Calculated properties

crystal & space group & case & method & remark & result & expt. \\
\hline
MoK$_2$OBr$_5$ & I4mm, no. 107 & - & mBEEF & - & average volume per atom 31.4 Å³ per atom & - \\
Ga$_2$ZnZr & P4/mmm, no. 123 & - & DFT-PBEsol & - & minimum optical phonon frequency ω$_{min}$ at the Γ point (imaginary modes negative) 122.3 cm⁻¹ & - \\
Y$_2$Ta$_3$S$_6$ & R32, no. 155 & - & DFT-PBEsol & - & average volume per atom 18.3 Å³ per atom & - \\
PdNiY$_2$C & P4/mmm, no. 123 & - & DFT-r2SCAN & - & imaginary part of the interband dielectric function at 3 eV 8.7; imaginary part of the interband dielectric function at 5 eV 7.2 & - \\
Rb$_3$TeO$_4$F & P$\bar{4}$3m, no. 215 & - & DFT-r2SCAN & - & principal EFG component V$_{zz}$ at the Rb site -1.93 ×10²¹ V/m²; EFG asymmetry (Rb) 0.00; magnitude of C$_Q$(Rb) 6.25 MHz; highest Rb NQR frequency 3.12 MHz; principal EFG component V$_{zz}$ at the Te site 0.00 ×10²¹ V/m²; principal EFG component V$_{zz}$ at the O site 14.4 ×10²¹ V/m² & - \\
SnNiF$_4$ & P$\bar{1}$, no. 2 & - & r²SCAN+U & - & theoretical minimum direct band gap 3.57 eV; theoretical fundamental gap including spin–orbit effects 3.51 eV & - \\
Al$_3$Ca$_3$N$_5$ & P$\bar{1}$, no. 2 & - & DFT-r2SCAN & - & formation energy from the elements -1.40 eV per atom & - \\
Mg$_3$AgS$_4$ & Pm$\bar{3}$m, no. 221 & - & DFT-r2SCAN & - & dip position in the reflection spectrum 490 nm; reflectivity at the dip 6 % & - \\
amorphous Ge34Se46Te20 & - & - & r²SCAN+rVV10 & a learned potential made the glass & harmonic heat capacity at 100 K 0.202 J/(g K); harmonic heat capacity at 150 K 0.240 J/(g K); harmonic heat capacity at 200 K 0.258 J/(g K); harmonic heat capacity at 250 K 0.268 J/(g K); harmonic heat capacity at 300 K 0.274 J/(g K); harmonic heat capacity at 400 K 0.280 J/(g K) & - \\
AsTe & P$\bar{3}$m1, no. 164 & p-type transport & r²SCAN with spin–orbit coupling & The undoped crystal's own electrons and holes change the coefficient by 10 μV/K or more up to 10¹⁹ per cm³ at 300 K, up to 10²⁰ at 600 K and up to 10²⁰ at 900 K, and the second set's often at heavier doping and lower temperature too. Those values, of which some even have their sign reversed, hang on the overlap, and on giving electrons and holes the same relaxation time. r2SCAN can close a real gap & thermoelectric power at 300 K and a carrier density of 1e+18 cm⁻³ -34 μV K⁻¹; thermoelectric power at 300 K and a carrier density of 1e+20 cm⁻³ 88 μV K⁻¹; thermoelectric power at 300 K and a carrier density of 1e+21 cm⁻³ 10 μV K⁻¹ & - \\
AgYSrSe$_3$ & P2$_1$/m, no. 11 & T/K = 600 & r²SCAN+rVV10 & - & lattice thermal conductivity κ$_L$ 0.81 W m-1 K-1; κ$_L$ (isotopically pure) 0.81 W m-1 K-1; phonon thermal conductivity κ$_{ph}$ in grains of size 100 nm 0.69 W m-1 K-1; thermal diffusivity due to phonons 0.51 mm²/s; C$_V$ per unit volume 1.58 MJ/(m³ K); heat-capacity-weighted relative anharmonic linewidth (% of phonon frequency) 7.1 & - \\
La$_2$LiHO$_3$ & Immm, no. 71 & - & DFT-r2SCAN & - & density-of-states mass of conduction electrons 1.2 m_0; CB effective density of states at 300 K 3.4e+19 per cm³; spacing of the two lowest CBs 1.01 eV; hole effective mass 1.0 m_0; DOS effective mass m*$_{DOS}$ (holes) 2.6 m_0; N$_v$ at 300 K 1.1e+20 per cm³ & - \\
HfInF$_6$ & Fm$\bar{3}$m, no. 225 & - & DFT-HSE06 & - & theoretical VBM–CBM gap 1.57 eV & - \\
C$_{12}$H$_4$Cl$_4$S$_4$ & P2$_1$/c, no. 14 & under an applied pressure of 2 GPa & rVV10 & - & average volume per atom 13.2 Å³ per atom & C12H4Cl4S4 (P21/c) at ambient pressure: volume = 14.94 Å³/atom (123 K, diffraction) \\
C$_{15}$H$_{10}$BrHgI$_2$N$_3$O & P2$_1$/m, no. 11 & - & r²SCAN+rVV10 & - & principal EFG component V$_{zz}$ at the O site -15.5 ×10²¹ V/m²; magnitude of C$_Q$(O) 9.62 MHz; highest O NQR frequency 2.88 MHz; principal EFG component V$_{zz}$ at the Br site 73.8 ×10²¹ V/m²; EFG asymmetry (Br) 0.09 & - \\
Ti3Ge5As & C2 & - & DFT-PBEsol & - & average volume per atom 15.4 Å³ per atom & - \\